YAG (Y3Al5O12) (Ia-3d): theory against experiment

Heat capacity at 300 K. Calculations give 352 J/(K mol Y3Al5O12) with r²SCAN. In the lab it is 348 J/(mol K) (heat capacity, garnet, single crystal, 298 K) and 350 J/(mol K) (heat capacity, garnet, single crystal, 300 K).

Volume. Calculations give 10.76 Å³/atom with r2SCAN+rVV10, 10.9 Å³/atom with vdW-DF3-opt2, 11.09 Å³/atom with GGA-PBE, 10.88 Å³/atom with PBE+D3, 11.5 Å³/atom with vdW-DF2, 10.9 Å³/atom with PBEsol, at 300 K with vibrations, on the crystal relaxed again in that, 10.79 Å³/atom with HSE, 10.55 Å³/atom with HSE06+D3, 11.18 Å³/atom with rVV10, 10.48 Å³/atom with LDA, 10.84 Å³/atom with vdW-DF-cx, 10.78 Å³/atom with PBE0, 10.83 Å³/atom with r²SCAN and 10.78 Å³/atom with GGA-PBEsol. Experiment gives 10.83 Å³/atom (diffraction) and 10.77 Å³/atom (293 K, diffraction).

Grüneisen parameter at 300 K. Calculations give 1.34 with r²SCAN. Measurements give 1.3 (bcc, high-temperature value, thermal expansion).